Computed values

formula, symmetry, system, experimental value, method, result
orthorhombic Zr5Ga2Se2, "Cmce, no. 64", -, -, r²SCAN, calculated band gap 0.0 eV
cubic NaBr(100)/trigonal Te(10-10) junction, -, -, -, r2SCAN+rVV10, interfacial work of separation 0.192 J m⁻²; shortest interatomic distance across the interface 3.54 Å; interface dipole -0.0729 eV
orthorhombic Au4Ga2Sn, "Cmmm, no. 65", -, -, r²SCAN, zz component of the Ga electric-field-gradient tensor in its principal axis system -9.21 ×10²¹ V/m²; Ga-site field-gradient asymmetry parameter 0.37; magnitude of e²qQ/h at the Ga site 38.1 MHz; maximum gallium nuclear quadrupole resonance (NQR) frequency 19.5 MHz; zz component of the Sn electric-field-gradient tensor in its principal axis system -4.56 ×10²¹ V/m²; Sn-site field-gradient asymmetry parameter 0.75
cubic Y2Pd6P, "Fm-3m, no. 225", -, -, r²SCAN, zz component of the Y electric-field-gradient tensor in its principal axis system 0.00 ×10²¹ V/m²; zz component of the P electric-field-gradient tensor in its principal axis system 0.00 ×10²¹ V/m²
orthorhombic SrCO3(101)/cubic SrO(100) heterointerface, -, -, -, r2SCAN+rVV10 with HSE06 band edges, valence band discontinuity ΔEv (positive if higher in the film) -1.46 eV; conduction band discontinuity ΔEc (positive if higher in the film) 0.170 eV
monoclinic YP5, "P21/m, no. 11", "N-for-P substitution (N_{P}), site 2e at 0.28 0.25 0.89, in the growth that favours it most", -, r2SCAN with HSE06 band edges, "formation energy (charge +1, Fermi level at VBM) 2.01 eV; formation energy (charge 0, Fermi level at VBM) 1.58 eV"
trigonal LiHf3S6, "P-31m, no. 162", -, -, rev-vdW-DF2, net spin moment 0.0 μ_B/atom
Sc3Ni2Ag3, P-62m, -, -, r²SCAN, DOS at EF 0.78 per eV per atom
BaSrCoF6, P-31c, -, -, r2SCAN+U, magnitude of e²qQ/h at the Sr site 56.1 MHz; maximum strontium nuclear quadrupole resonance (NQR) frequency 9.35 MHz; zz component of the Co electric-field-gradient tensor in its principal axis system 9.56 ×10²¹ V/m²; Co-site field-gradient asymmetry parameter 0.00; magnitude of e²qQ/h at the Co site 97.1 MHz; maximum cobalt nuclear quadrupole resonance (NQR) frequency 20.8 MHz
monoclinic Mg2ZnS3, "Cc, no. 9", "H interstitial (H_{i}), in the growth that favours it most", -, r2SCAN with HSE06 band edges, "formation energy (charge +1, Fermi level at VBM) -0.19 eV; formation energy (charge 0, Fermi level at VBM) 2.84 eV; formation energy (charge -1, Fermi level at VBM) 4.46 eV"
Co1.5Ni0.5GeO4, "Fd-3m, no. 227", random mixed crystal, -, HSE, calculated band gap 3.0 eV
cubic LiTaIrAl, "F-43m, no. 216", -, -, GGA-PBEsol, lowest Γ-point phonon frequency excluding acoustic modes (imaginary reported as negative) 172.5 cm^-1; mean high-frequency relative permittivity 20.84; mean long-wavelength refractive index 4.565; birefringence Δn (ne − no) 0.000
HfPd5Zn4, P4/mmm, -, -, r²SCAN, DOS at EF 0.41 per eV per atom
monoclinic CsKReS4, "P21/m, no. 11", -, -, r2SCAN+rVV10, resistivity–mean free path product along the worst axis 239 ×10⁻¹⁶ Ω m²; current spin polarisation P 100 %
La2CoIr3Si4, P-4m2, -, -, r²SCAN, volume 17 Å³ per atom
orthorhombic Ti2NbB4, "Imm2, no. 44", -, -, "a learned potential, Reuss's bound at 300 K, on a structure that the potential relaxed and DFT didn't", Reuss bulk modulus at 300 K from a machine-learning interatomic potential 243.2 GPa
triclinic FeAsO4, "P-1, no. 2", -, "FeAsO4 (P21/c): ordered moment = 4.01 μB (for Fe, 4.2 K, time-of-flight neutron powder diffraction)", HSE, magnitude of the largest Fe magnetic moment within atomic spheres 3.93 μ_B; magnitude of the largest O magnetic moment within atomic spheres 0.12 μ_B
interface of MgS with Al0.75Ga0.25As0.9375Sb0.0625 grown on Ge(110), -, -, -, HSE06 + spin-orbit coupling, valence band discontinuity ΔEv (positive if higher in the first layer) -2.590 eV; calculated band gap of the first layer 4.534 eV; calculated band gap of the second layer 1.766 eV
tetragonal HfNiCu, "I4mm, no. 107", -, -, r²SCAN, zz component of the Hf electric-field-gradient tensor in its principal axis system 5.23 ×10²¹ V/m²; Hf-site field-gradient asymmetry parameter 0.00; magnitude of e²qQ/h at the Hf site 426 MHz; maximum hafnium nuclear quadrupole resonance (NQR) frequency 91.3 MHz; zz component of the Ni electric-field-gradient tensor in its principal axis system -2.69 ×10²¹ V/m²; Ni-site field-gradient asymmetry parameter 0.00
rocksalt CdS(100), -, terminated by CdS over CdS, -, r²SCAN, calculated surface bandgap Eg 0.75 eV
Mg5Ag, R32, -, -, r²SCAN, number of electrons outside the atoms per formula unit 2.83
monoclinic Li4Ba3Sn8, "C2/m, no. 12", -, -, r²SCAN, 11 component of the elastic stiffness tensor in Voigt notation 67.1 GPa; 12 component of the elastic stiffness tensor in Voigt notation 12.0 GPa; 13 component of the elastic stiffness tensor in Voigt notation 13.7 GPa; 22 component of the elastic stiffness tensor in Voigt notation 74.3 GPa; 23 component of the elastic stiffness tensor in Voigt notation 20.4 GPa; 33 component of the elastic stiffness tensor in Voigt notation 64.0 GPa
orthorhombic LaRh5, "Imma, no. 74", -, -, r²SCAN, resistivity–mean free path product along the worst axis 13.3 ×10⁻¹⁶ Ω m²
monoclinic RbTaP2O8, "C2/m, no. 12", +0.5% uniaxial strain along [001], -, DD-RSH-CAM, calculated smallest direct gap 7.408 eV